DFT results

With HSE06, we obtain for TiWCu (P4/nmm) ((110) biaxial strain, ε$_{∥}$ = +3.6%, ε$_{⊥}$ = 0) a calculated electronic band gap of 0.00 eV.

With HSE06, we obtain for TlAgMnSnBr$_{6}$ (R3) a calculated electronic band gap of 3.08 eV.

With HSE06, we obtain for YP$_{7}$ (P2$_{1}$/c) a calculated electronic band gap of 1.14 eV.

With DD-RSH-CAM with spin-orbit coupling, we obtain for LiSr$_{2}$CuAs$_{2}$ (P-6m2) a calculated electronic band gap of 1.25 eV.

Calculations on Ta$_{2}$Se (P4/nmm) with HSE06 yield a calculated electronic band gap of 0.00 eV. Measurements on it find a band gap of 0 eV (a metal, no gap).

With HSE06, we obtain for Ba$_{4}$Bi$_{3}$CuO$_{12}$ (Im-3m) a calculated electronic band gap of 0.00 eV.

With r2SCAN+rVV10, we obtain for C17H18N2OS (P-1) a calculated electronic band gap of 2.97 eV.

Calculations on dizirconium silicide (Zr$_{2}$Si) (I4/mcm) ((001) in-plane biaxial strain of -1.6%) with HSE06 yield a calculated electronic band gap of 0.00 eV. As measured, unstrained Zr2Si (tetragonal, I4/mcm) has a band gap of 0 eV (metallic, no gap).

Calculations on Cs$_{3}$Tl$_{2}$NpCl$_{9}$ (P-3m1) with r2SCAN+rVV10 yield a calculated electronic band gap of 0.88 eV.

Calculations on SrAu$_{2}$Zn$_{2}$ (P4/nmm) with N12 yield a calculated electronic band gap of 0.00 eV.

Calculations on Ca$_{3}$Ni$_{2}$PdPt$_{6}$ (R-3m) with r2SCAN yield a calculated electronic band gap of 0.00 eV.

Calculations on CsSrNpCl$_{6}$ (P-31c) with HSE06 yield a calculated electronic band gap of 3.84 eV.

With r2SCAN+rVV10, we obtain for C$_{16}$H$_{11}$NO$_{2}$ (P-1) a calculated electronic band gap of 1.93 eV.

Calculations on Zr$_{8}$C$_{3}$Sb$_{2}$N$_{3}$ (P-3m1) with r2SCAN yield a calculated electronic band gap of 0.00 eV.

With HSE06, we obtain for CrBS3 (R-3c) a calculated electronic band gap of 1.24 eV.

Calculations on Tl$_{2}$CdGeTe$_{4}$ (I-42m) with HSE06 yield a calculated electronic band gap of 0.94 eV.

Calculations on Sc$_{2}$TeSe$_{2}$ (R-3m) with r2SCAN+rVV10 yield a calculated electronic band gap of 0.66 eV.

With vdW-DF2, we obtain for C$_{10}$H$_{4}$Cl$_{2}$N$_{4}$Te$_{4}$ (P2$_{1}$/c) a calculated electronic band gap of 0.97 eV.

With HSE06, we obtain for Ba$_{2}$Ca$_{2}$Bi$_{2}$S (Fmmm) a calculated electronic band gap of 1.04 eV.

Calculations on Na2SrOsO5 (Immm) with HSE06 yield a calculated electronic band gap of 1.24 eV.

Calculations on HfPd (P4/nmm) ((110) in-plane biaxial strain of +1.5%) with v2-sregTM yield a calculated electronic band gap of 0.00 eV.

Calculations on Sc$_{2}$GeSe$_{4}$ (Fd-3m) with HSE06 yield a calculated electronic band gap of 1.25 eV.

With r2SCAN0, we obtain for alpha-KHF2 (I4/mcm) a calculated electronic band gap of 10.65 eV.

Calculations on Cs$_{2}$Ag$_{2}$BaCl$_{6}$ (C2/m) with r2SCAN+rVV10 yield a calculated electronic band gap of 3.47 eV.